Measured properties

## SmZn (Pm-3m, 2 atoms per cell, diffraction)
Lab-measured results
cell volume: 47.52 Å³

## Ni3Se4 (C2/m, Z = 2, diffraction)
Lab-measured results
cell volume: 235 Å³

## Sr5Ta4O15 (Ba5Ta4O15 type, P-3m1, 24 atoms per cell)
Lab-measured results
cell volume: 318 Å³

## Li (β, fcc, Fm-3m, 4 atoms per cell, low-temperature form)
Lab-measured results
cell volume: 83.97 Å³

## Ba3Cr2MoO9 (hexagonal BaTiO3 type, P63/mmc, Z = 2)
Lab-measured results
cell volume: 396.7 Å³

## Ca(BH4)2 (β, P42/m, 22 atoms per cell, 433 K)
Lab-measured results
cell volume: 211.1 Å³

## Na4Ti5O12 (P3, 21 atoms per cell, 295 K, diffraction)
Lab-measured results
cell volume: 234.2 Å³

## CaAl2Si2O8 (P-1, Z = 4, diffraction)
Lab-measured results
cell volume: 668.9 Å³